Simulation summary

DFT (r2SCAN) gives a random alloy of Ge1.111Si1.889N4 (space group P63/m) a volume per atom of 11.1 A^3/atom.

r²SCAN+U predicts that MnIrO4 (space group P21/c) has a volume per atom of 10.0 A^3/atom.

B1WC predicts that Ag₂GeS₂Se₂Zn (space group Fmm2, No. 42) has a volume per atom of 22.4 A^3/atom.

DFT (r2SCAN) predicts that CoNi₄Pt₃ intermetallic (space group C2/m, No. 12) has a volume per atom of 12.8 A^3/atom.

DFT (r2SCAN) gives the rubidium iron niobium sulfide RbFeNbS₃ (space group P2₁/m, No. 11) a volume per atom of 21.9 A^3/atom.

r²SCAN+D3(BJ) gives C₃H₃BrN₂S₃ (space group P2₁/m, No. 11) a volume per atom of 16.3 A^3/atom.

hybrid DFT (HSE06) predicts that CaN₂Si (space group I4̄2d, No. 122) has a volume per atom of 12.0 A^3/atom. Measurements on CaN2Si (Pbca) find a volume of 12.11 Å³/atom (150 K, diffraction).

PET-OMat-S (machine-learned potential) gives DyPtBi (space group F-43m) a volume per atom of 25.5 A^3/atom.

DFT-PBEsol gives rock-salt NSc a volume per atom of 11.2 A^3/atom. Measurements on it find a volume of 10.94 Å³/atom (diffraction).

DFT-PBEsol predicts that ordered AlAs₀.₇₅Sb₀.₂₅ (space group P4̄m2, No. 115) has a volume per atom of 24.4 A^3/atom.

DFT (r2SCAN) predicts that CaNb4O10 (space group P1) has a volume per atom of 12.3 A^3/atom.

PET-OMAD-S (machine-learned potential) predicts that the lithium yttrium aluminum oxide Li₂YAlO₄ (space group I4̄2m, No. 121) has a volume per atom of 10.1 A^3/atom.